potassium rhodium oxide K2RhO2 (Immm, #71); HSE; maximum local moment m_max 0.60 Bohr magnetons; magnetization 0.14 T; E(lowest non-FM order) − E(FM) 3 meV per magnetic atom
Mo2BrF5 (Cm, #8); r2SCAN+rVV10; maximum local moment m_max 1.22 Bohr magnetons; magnetization 0.00 T; E(lowest non-FM order) − E(FM) -224 meV per magnetic atom
cesium cobalt oxide Cs2CoO3 (Cc, #9); r2SCAN+U (remark: the magnetic order is undecided); maximum local moment m_max 1.98 Bohr magnetons; magnetization 0.24 T; E(lowest non-FM order) − E(FM) 0.0 meV per magnetic atom
CuTiTe2 (P3m1); r²SCAN; maximum local moment m_max 0.96 Bohr magnetons; magnetization 0.12 T; spin polarization ratio at the Fermi energy (absolute value) 96 %; E(lowest non-FM order) − E(FM) 6 meV per magnetic atom
Gd-Hg-Cd compound GdHg4Cd3 (Im-3m, #229); r²SCAN; maximum local moment m_max 7.37 Bohr magnetons; magnetization 0.49 T; spin polarization ratio at the Fermi energy (absolute value) 0.0 %; E(lowest non-FM order) − E(FM) 51 meV per magnetic atom
manganese thiochromite (MnCr2S4) (C2/m, #12); r2SCAN+rVV10; maximum local moment m_max 4.20 Bohr magnetons; magnetization 0.00 T; E(lowest non-FM order) − E(FM) -63 meV per magnetic atom [experimental value: MnCr2S4 (Fd-3m): ordered moment 4.7 μB (for Mn, at 4.2 K, by neutron diffraction); MnCr2S4 (spinel, Fd-3m): saturation moment per atom 0.181 μB (4.2 K, at 10 kOe)]
VCs3I2Br3 (Cmcm, #63); r2SCAN+U; maximum local moment m_max 2.53 Bohr magnetons; magnetization 0.00 T; E(lowest non-FM order) − E(FM) -88 meV per magnetic atom
potassium titanium fluoride KTiF4 (Cmcm, #63); r2SCAN+rVV10; maximum local moment m_max 0.68 Bohr magnetons; magnetization 0.00 T; E(lowest non-FM order) − E(FM) -28 meV per magnetic atom